DFT results

| Crystal | Space group | System | Method | Remark | Result | measured |
|---|---|---|---|---|---|---|
| SnScAgS3 | #63 | - | r²SCAN | - | m_e* 0.63 m_0 | - |
| TaSc4P3N2 | #44 | - | MACE-MPA-0 (machine-learned potential) | - | formation enthalpy -1.30 eV/atom | - |
| GaRuMn2 | #123 | - | GGA-PBEsol | not the ground state; without LO-TO splitting | highest-frequency Γ mode without LO–TO splitting 283 cm⁻¹ | - |
| CsBrF | #139 | - | r2SCAN+rVV10 | - | slope of E_g versus pressure 21.6 meV/GPa; calculated band gap volume deformation potential -0.49 eV; calculated direct band gap deformation potential ∂E_g,dir/∂ln V -0.67 eV; K 22.5 GPa | - |
| C8H8N4O2 | #14 | - | HSE06+D3 | - | volume 8.9 A^3/atom | volume = 8.95 Å³/atom (100 K, diffraction) |
| AlMg2BiTe2 | #156 | - | r2SCAN+rVV10 | - | theoretical density 4.55 g/cm³; cohesive energy 3.13 eV/atom | - |
| Zn3Se2Te(010) | #9 | thickness t = 18.4 Å | r2SCAN+D4 | - | surface energy γ 0.45 J m⁻² | - |
| Mn6Nb7 | #166 | - | r²SCAN | - | shear modulus G 72.6 GPa; E-modulus 184 GPa; Poisson's ratio 0.27; theoretical density 7.98 g/cm³; K 134 GPa; universal elastic anisotropy index 0.18 | - |
| CsCl-type InY | - | - | r²SCAN | - | Drude plasma energy 3.7 eV; rms electron speed at E_F 0.56 ×10⁶ m/s; electron–phonon coupling-weighted log-average phonon energy ħω_log 9.5 meV; ħω̄_2 12 meV; EPC constant λ × second moment of the phonon energy ⟨ω²⟩ 39 meV²; energy below which phonons contribute 50% of the EPC constant λ 9.8 meV | - |
| NiTi3Si3 | #12 | - | r²SCAN | - | ρλ along the worst axis 24.9 ×10⁻¹⁶ Ω m² | - |
| VAlSc2O6 | #146 | - | r2SCAN+U | - | theoretical density 4.24 g/cm³ | - |
| ordered Ga0.2Sc0.8N | #87 | - | r²SCAN | - | elastic stiffness c13 125.4 GPa; elastic stiffness c33 383.9 GPa; elastic stiffness c44 170.7 GPa; ν_H 0.222; isotropic aggregate V_P 9.239 km/s; v_t (polycrystal) 5.520 km/s | - |
| ScPd5Te | P4/mmm | (112) surface, slab: large | r²SCAN | - | oxygen adsorption energy calculated with the r²SCAN functional -0.05 eV; ΔE_ads(CO) at the r²SCAN level -2.06 eV; r2SCAN adsorption energy of O relative to that of CO 2.014 eV | - |
| Sn2GeS6 | P-3m1 | - | TPSS | doubtful: it includes the strain energy of another functional's geometry | formation enthalpy -0.35 eV/atom | - |
| Ni5Hf | #65 | - | r²SCAN | - | electronic DOS in a window of about ±0.2 eV centered on the Fermi energy 1.003 states/eV per atom | - |
| NbCa5O6 | #12 | ε_[100] = +1.2%, uniaxial | HLE17 | - | electronic DOS in a window of about ±0.4 eV centered on the Fermi energy 0.550 states/eV per atom | - |